The first ionization potential is 1402 kJ/mol for nitrogen and 1314 kJ/mol for oxygen.